First-principles data

crystal, symmetry, system, lab value, functional, remark, result
Bi1 H5 Zr3, "P4/nmm, No. 129", treated as non-magnetic, -, r2SCAN+rVV10, -, formation energy from the elements -0.6 eV atom⁻¹
Cu1 H1 S1, "R3m, No. 160", -, -, HSE06, -, computed electronic band gap 2.1 eV
Ga1 In1 Se1 Te1, "P3m1, No. 156", "2D form, 1-layer-thick film", -, PBE+D3(BJ), -, cleavage energy Ecl 0.2 J m⁻²
theta-TaN, -, -, TaN (hexagonal): formation enthalpy -251 kJ/mol (298 K), PBEsol, -, formation energy from the elements -1.4 eV atom⁻¹
NaBeTaO4, Pnma, -, -, PBEsol, -, ρ 5.52 g/cm3
cristobalite-type BPO4, I-4, -, -, derived from our DFT code (r2SCAN) and from AFQMC on cohesion (with the RPA's size correction), -, volumetric cohesive energy from auxiliary-field quantum Monte Carlo 0.565 eV/Å³
As5 Cu1 Ga2 Si2, "C2, No. 5", -, -, an optimally tuned hybrid with spin-orbit coupling, -, computed electronic band gap 1.3 eV
B2 PdCu, Pm-3m, +2% uniaxial strain along [110], -, MACE-MPA-0 (machine-learned potential), -, lowest Γ-point phonon frequency excluding acoustic modes (imaginary reported as negative) 188.8 1/cm
Au-covered Ir(111) at a strain of +1%, -, -, -, VASP (RPBE), -, mean d-band energy -3.40 eV; min. ΔEex with the 2nd layer 1.46 eV; ORR overpotential 0.789 V; dissolution potential 1.60 V
Ba2TiO4, C2/m, -, "Ba2TiO4 (P21/c): formation enthalpy -2243 kJ/mol, or -3.3211 eV/atom (298 K)", the RPA on formation and cohesion (on PBEsol's orbitals), from hcp Ti, random-phase-approximation (RPA) formation energy -3.20 eV atom⁻¹
SnGe2S3Se3, P31m, "sheet, 2 layers", -, PET-MAD-S 1.6+D3(BJ) (machine-learned potential), -, cleavage energy Ecl 0.3 J m⁻²
H6 Na3 O7 V1, "R3, No. 146", "neutral vacant Na site, 34 atoms per supercell, pure elements as reference", -, PBE, -, ΔEf 4.4 eV
Fe3 Zn1 Zr2, "P6_3/mmc, No. 194", -, -, r2SCAN, -, ρ 7.63 g/cm3; energy relative to competing phases 48 meV atom⁻¹; E_coh per atom 4.67 eV atom⁻¹; electronic DOS g(EF) 0.36 per eV per atom
BiCH3Cl2, "Cm, No. 8", -, -, optB86b-vdW, -, formation energy from the elements -0.4 eV atom⁻¹
B4 Mn1 Zr1, "Pbam, No. 55", -, -, r2SCAN, -, net magnetization 0.0 μ_B/atom
InSCl, R3m, -, -, r2SCAN, -, effective mass of electrons 0.57 m_0
LaTc4Si2, Cmmm, -, -, PBE, -, ρ 8.05 g/cm3; energy relative to competing phases -73 meV atom⁻¹; E_coh per atom 6.35 eV atom⁻¹; electronic DOS g(EF) 0.85 per eV per atom
P1 S1 Th1, "Imma, No. 74", -, "P1 S1 Th1 (P4/nmm): band gap 0 eV (metallic, no gap)", HSE06, -, computed electronic band gap 0.0 eV
In1 Mg3 Sr2, "P6_3/mmc, No. 194", -, -, r2SCAN, -, hyperbolic window width ΔE 0.00 eV; C* 2; perceptual lightness L* 84; redness (a*) 1; b* -2; minimum ħω_p over polarizations 2.72 eV
L12 PdCu3, "Pm-3m, No. 221", -, "a = 3.662 Å (α', ordered Cu3Au type)", PBEsol, -, ρ 10.08 g/cm3; avg. NN distance rNN 2.586 Å; a-axis length 3.657 Å; average nearest-neighbor distance at the 12-coordinate Pd site 2.586 Å
As2 Ba1 Ca1 Hg1, "C2/m, No. 12", -, -, r2SCAN+rVV10, -, ρ 5.40 g/cm3; E_coh per atom 3.23 eV atom⁻¹
Ge1 Hf1 O4, "Cmmm, No. 65", -, Ge1 Hf1 O4 (I41/a): volume 10.34 Å³/atom (diffraction), MS2, -, V/N 11 A^3/atom
TlCaF3, Pm-3m, -, -, HSE06, -, V/N 18 A^3/atom
zinc-blende BP, -, "ε_[111] = -1.2%, uniaxial", "BP (F-43m): smallest direct gap 4.25 eV (film, photo- and electroreflectance)", PBE0, -, computed minimum direct band gap 4.951 eV
spinel CdCr2O4, "Fd-3m, No. 227", -, -, r2SCAN+U, -, net magnetization 0.9 μ_B/atom
Br4 Cr1 Rb2, "I4/mmm, No. 139", -, -, r2SCAN+U, -, highest magnetic moment on any atom 3.55 Bohr magnetons; μ_0M_s 0.00 T; energy advantage of parallel spin alignment over the best alternative arrangement -1 meV per magnetic atom
Cs2 Hg1 S2, "I4/mmm, No. 139", -, -, r2SCAN, -, V/N 43 A^3/atom
Li1 Ni2 O4, "P2/m, No. 10", -, -, r2SCAN, -, formation energy from the elements -1.3 eV atom⁻¹
GaBPSb, P3m1, -, -, r2SCAN, -, V/N 19 A^3/atom
In1 Pd2 Pr1, "P6_3/mmc, No. 194", -, -, r2SCAN+rVV10, -, formation energy from the elements -0.8 eV atom⁻¹
tetragonal BeSO4, -, P = 6 GPa, -, PBE, -, lowest Γ-point phonon frequency excluding acoustic modes (imaginary reported as negative) 210.7 1/cm; ε∞ (isotropic average) 2.558
Fe2 N1 Zn1, "P6_3/mmc, No. 194", -, -, PBE, -, V/N 11 A^3/atom